First-principles data

Fe3AlInSi3 (P-1), +2% biaxial strain in the (001) plane / r2SCAN (remark: doubtful: two programs disagree under PBEsol) / energy relative to the unstrained cell 10.40 meV/atom
Tl2CeAg2S4 (C2/m) / r2SCAN+rVV10 / bulk over shear modulus 2.51 / longitudinal sound speed 3.22 km/s / transverse sound speed 1.64 km/s / mean sound speed 1.84 km/s / Debye temperature 190 K / minimum lattice thermal conductivity 0.43 W/(m K)
Fe3Al2Si3(001) [P-1] contacted by Nb(111) [Im-3m] / r2SCAN+rVV10 with HSE06 band edges (remark: this method failed a lab check: a barrier's change between two metals on one substrate) / electron barrier 0.83 eV / hole barrier 0.17 eV
YbBaAsBr (R3m) / r2SCAN+rVV10 / field gradient Vzz (Ba) -0.53 ×10²¹ V/m² / field gradient's asymmetry (Ba) 0.00 / quadrupole coupling size (Ba) 3.05 MHz / highest NQR line (Ba) 1.52 MHz / field gradient Vzz (As) 2.74 ×10²¹ V/m² / field gradient's asymmetry (As) 0.00
L21 TiFe2Si / r2SCAN / static dielectric constant 49.1
Y4CBi2 (I4/mmm) / r2SCAN+rVV10 / formation energy -0.84 eV/atom
intermetallic Rh4PdPt3 (C2/m) / r2SCAN / elastic constant (C46) 10.1 GPa
copper(II) titanate (CuTiO3) (P-1), gap: HSE06, wavelength: 193, period: 100, width: 30, height: 150 / r2SCAN with the gap of HSE06, with independent particles / film's refractive index n at 193 nm 2.45 / film's extinction coefficient k at 193 nm 1.31
strontium aluminum phosphide Sr3AlP3 (Pnma), at 300 kelvin / r2SCAN+rVV10 / lattice thermal conductivity (a) 1.8 W/(m K) / lattice thermal conductivity (b) 4.2 W/(m K) / lattice thermal conductivity (c) 2.0 W/(m K)
Mo4ZrMgK2O16 (C2/m) / r2SCAN / formation energy -2.47 eV/atom
ScNbRh2Bi2 (Pmn21) / r2SCAN / calculated least direct gap with spin-orbit coupling 0.91 eV
In2Se3-tet on WSe2 / HSE06 with r2SCAN's spin-orbit shift / calculated lower sheet's gap 1.720 eV / calculated upper sheet's gap 1.504 eV
Mg3Zn2Ag3 (P-62m) / r2SCAN / volume 17.7 Å³/atom
rubidium rhenium fluoride Rb3ReF8 (P63mc) / r2SCAN / electron density of states mass 31 m_e / effective density of conduction states at 300 K 4.4e+21 per cm³ / distance to the next conduction band of its spin 0.00 eV / distance to the conduction bottom of the other spin 0.34 eV / hole density of states mass 19 m_e / effective density of valence states at 300 K 2.1e+21 per cm³
B2 ruthenium monoaluminide / RPBE / bulk modulus 195 GPa; vs experiment: bulk modulus 208 GPa (polycrystal, experimental column of Table 8)
barium indium fluoride BaIn2F8 (C2/m), (100) facet / r2SCAN / surface energy 0.43 J/m2